DFT results

In experiments on CsBe2(BO3)F2 (R32), the size of the birefringence is 0.064 (at 400 nm). At the r²SCAN shifted to the HSE06 gap level, CsBe2(BO3)F2 [R32] shows a long-wavelength refractive index of 1.50, an optical permittivity ε_opt of 2.24, a RI at 589 nm of 1.51, a long-wavelength Δn of 0.038, a birefringence at 589 nm of 0.039 and an Abbe value of 92. According to PBEsol, Ga3AlP4 [Amm2] has a lowest optical phonon frequency at Γ (imaginary shown as negative) of 76.44 1/cm, a mean phonon thermal conductivity κph at a temperature of 300 K of 49.32 W m⁻¹ K⁻¹ and a direction-averaged lattice contribution to the thermal conductivity at 300 K with every element isotopically pure of 51.01 W m⁻¹ K⁻¹. At the r²SCAN+rVV10 level, orthorhombic PuCuKSe3 [No. 63] shows a convex hull distance ΔE_hull of 0.0 meV atom⁻¹, a cohesive energy Ec of 4.16 eV per atom, a crystal density of 6.25 g/cm3 and an energy of formation including the spin-orbit interaction of -1.353 eV per atom. At the r2SCAN level, tetragonal AuPtW [No. 129] shows an interband contribution to ε2 at 0.5 eV of 45, an interband contribution to ε2 at 0.75 eV of 51, an interband contribution to ε2 at 1 eV of 41, an interband contribution to ε2 at 1.25 eV of 47, an interband contribution to ε2 at 1.5 eV of 44 and an interband contribution to ε2 at 2 eV of 29. According to r2SCAN, tetragonal Mg2Rb3H7 [No. 139] has a Rb 4p orbital occupancy per atom of 6.0, an occupied Rb 4p band center relative to the valence band maximum of -10.09 eV, a H 1s orbital occupancy per atom of 1.7 and an occupied H 1s band center relative to the valence band maximum of -1.37 eV. Measurements on AlMnGe (P4/nmm) find a saturation moment per atom of 0.567 μB (Cu2Sb type, spontaneous moment). At the HISS level, C38-type AlMnGe shows a net magnetization of 1.09 μ_B/atom. At the HSE06+D3(BJ) level, monoclinic HSbS2 [No. 12] (+0.8% isotropic strain within the (010) plane) shows a lowest optical phonon frequency at Γ (imaginary shown as negative) of -48.38 1/cm. At the r2SCAN level, orthorhombic Ta6Bi6SrBa2O27 [No. 71] shows an electric field gradient Vzz at Ba of 4.45 ×10²¹ V/m², a ηQ(Ba) of 0.53, a magnitude of the Ba quadrupole coupling constant of 25.4 MHz, a highest-frequency Ba NQR line of 13.3 MHz, an electric field gradient Vzz at Sr of -2.04 ×10²¹ V/m² and a ηQ(Sr) of 0.62. According to Stillinger-Weber (force field), trigonal ZnHg3S2Se2 [No. 156] (-0.5% [1-100] uniaxial strain) has a V/N of 25.1 Å³/atom. According to r2SCAN, tetragonal Rh4CaSr2As3 [No. 115] has a V/N of 19.6 Å³/atom. According to r²SCAN+rVV10, R-3c Zr3O(0001) on Cmc21 Mg2PN3(100) (remark: this method failed a lab check: work of separation) has an ideal work of separation (W_sep) of 1.99 J m-2. According to r²SCAN+rVV10, monoclinic Bi2Au2Na3K [No. 6] has an energy spacing of the two uppermost valence bands of 0.07 eV. According to r²SCAN+rVV10, monoclinic LiSH·H2O [No. 12] has a shortest O–H bond length of 0.99 Å, a shortest H–S bond length of 1.35 Å and a shortest Li–O bond length of 2.02 Å. At the r2SCAN level, CrSn3Ge3Te7 [R3] shows a net magnetization of 0.29 μ_B/atom. According to r2SCAN, LuWO4 [P2/c] has a crystal density of 9.96 g/cm3, a formation energy ΔEcp relative to the most competing phases of 72 meV atom⁻¹ and a cohesive energy Ec of 6.86 eV per atom. According to r2SCAN, tetragonal Co8Ge [No. 139] has an E_form of 0.03 eV per atom. At the r2SCAN level, orthorhombic Ag2GeSiS4 [No. 31] shows a longitudinal e_max of 0.58 C/m2, a piezoelectric coefficient d33 maximized over crystal orientation of 15.6 pC/N, a largest shear component of the piezoelectric strain tensor of 38.2 pC/N, a hydrostatic d coefficient magnitude of 0.7 pC/N, a max. longitudinal piezo voltage constant g of 143 mV m/N and a highest thickness coupling coefficient k_t² of 1.5 %. In the lab, SrIrO3 (Pnma) shows a band gap of 0 eV (a metal, no gap). According to r2SCAN, perovskite SrIrO3 [Pnma] has a calculated E_gap of 0.00 eV. According to r2SCAN, shandite-type Pb2Rh3S2 (+0.8% isotropic strain within the (0001) plane) has a density of states within about 0.2 eV of the Fermi energy of 0.565 states/eV per atom, an E_strain of 1.521 meV atom⁻¹ and a mean in-plane stress σ∥ (positive = tensile) of 1.389 GPa. According to r2SCAN, orthorhombic Au6CuMg5 [No. 71] has a V/N of 16.9 Å³/atom. At the HSE06 + SOC level, electrons in rhombohedral ordered Bi2Te1.5S1.5 [No. 160] shows a Seebeck coefficient at 900 K and a carrier concentration of 1e+20 cm⁻³ of -100 μV K⁻¹. At the a learned potential level, a-Si0.47La0.36Sr0.09Ti0.08O1.73 shows a density (d) of 4.233 g/cm3, an atom density of 67.827 atoms/nm³ and an average cation CN of 5.569. At the r²SCAN with HSE06 band edges level, hydrogen at an interstitial site in monoclinic Mo2Zn3O9 [No. 11] (at the defect's most favorable μ limit) shows an energy of defect formation with the Fermi level at the gap centre of 0.58 eV. At the r²SCAN+rVV10 level, TaN(10-10) [P-6m2]/InSb(100) shows a shortest interatomic distance across the interface of 2.17 Å and an interface dipole of 1.62 eV. According to DD-PBE0, tetragonal BaCsCl3 [No. 127] has a calculated smallest direct gap of 8.276 eV. According to PBEsol, the (110) surface of Y4AgAl3 [P4/mmm] (12.6 Å film) has an E_vac − EF of 3.53 eV. At the r2SCAN level, orthorhombic In9Ni4Tb11 [No. 65] shows an elastic shear modulus of 38 GPa and a Young's modulus of 98 GPa. According to Meep, on r²SCAN, σ-Ta2Al [P42/mnm] has an ER of the wire-grid polarizer (WGP) at 365 nm of 29.3 dB and a transmission of the wire grid at 365 nm of 66 %. As measured, MgH2 (Pbca) has a bulk modulus of 49.8 GPa (AuSn2 type). At the r²SCAN+rVV10 level, orthorhombic MgH2 [No. 61] shows a bulk elastic modulus of 55 GPa. According to r²SCAN+rVV10, Co2Al9(001)/WSi2(001) has an ideal work of separation (W_sep) of 3.25 J m-2, a shortest interatomic distance across the interface of 2.09 Å and a work function of Co2Al9 minus that of WSi2 of -0.211 eV. At the r2SCAN level, Co2Ir [C2/m] shows a mean atoms-in-molecules (AIM) charge on Co of 0.34 e and a mean atoms-in-molecules (AIM) charge on Ir of -0.68 e. At the r2SCAN level, orthorhombic Zn2AgLa [No. 63] shows an electric field gradient Vzz at La of 6.02 ×10²¹ V/m², a ηQ(La) of 0.93, a magnitude of the La quadrupole coupling constant of 30.0 MHz, a highest-frequency La NQR line of 5.82 MHz, an electric field gradient Vzz at Ag of 10.9 ×10²¹ V/m² and a ηQ(Ag) of 0.37.